Calculated properties

triclinic TaSbF10 (space group P-1), holes | HSE06 + spin-orbit coupling (remark: The holes are so heavy that they may hop rather than move in bands, which the calculation assumes) | Seebeck coefficient at 300 K and a carrier concentration of 1e+18 cm⁻³: 769 uV/K | Seebeck coefficient at 300 K and a carrier concentration of 1e+19 cm⁻³: 571 uV/K | Seebeck coefficient at 300 K and a carrier concentration of 1e+20 cm⁻³: 374 uV/K | Seebeck coefficient at 300 K and a carrier concentration of 1e+21 cm⁻³: 187 uV/K
orthorhombic Y2NiRh (space group Amm2) | r²SCAN | electric field gradient Vzz at Ni: 3.36 ×10²¹ V/m² | EFG asymmetry (Ni): 0.15 | magnitude of CQ(Ni): 13.2 MHz | highest NQR transition frequency for Ni: 6.61 MHz | electric field gradient Vzz at Rh: 5.08 ×10²¹ V/m² | EFG asymmetry (Rh): 0.45
C15 ZrFe2, (100) facet, terminated by half a layer of Zr over 2 Fe | r²SCAN | Zr surface-atom displacement along the outward normal, referenced to the slab center: -0.20 Å
AgAlO2 (space group P63/mmc), +2% biaxial strain in the (0001) plane, other dimensions held | HSE06 | theoretical energy gap: 2.8 eV; vs measured: unstrained AgAlO2 (Pna21): band gap = 2.95 eV (powder)
Y2MnAgC (space group P4/mmm) | r²SCAN | reflectivity (450 nm): 40 % | reflectivity (550 nm): 45 % | reflectivity (633 nm): 37 % | reflectivity (650 nm): 39 %
orthorhombic Cu2ZrO5 (space group Fdd2) | r²SCAN | atomic volume: 11 Å3/atom
tetragonal MgAl2SiN4 (space group I-42m) | r²SCAN | magnitude of CQ(Al): 2.58 MHz | highest NQR transition frequency for Al: 0.775 MHz | electric field gradient Vzz at Si: -1.18 ×10²¹ V/m² | EFG asymmetry (Si): 0.00 | electric field gradient Vzz at N: -2.07 ×10²¹ V/m² | EFG asymmetry (N): 0.55
rhombohedral Sm6RuO12 (space group R-3) | r²SCAN | effective hole mass parallel to the ab plane: 3.9 m_0 | hole effective mass along the c axis: 4.7 m_0